Computed values

Calculations on cubic HgIn4Te3 (No. 215) with HSEsol yield a calculated bandgap of 0.00 eV.

With HSE06 hybrid DFT, we obtain for the (10-10) surface plane of trigonal In3PAs2 (No. 164) (13.7 Å thin film) a calculated bandgap of 0.00 eV. In the lab, bulk In3PAs2 (alloy, F-43m) shows a band gap of 0.7 eV (0 K, transmission edge and photoluminescence).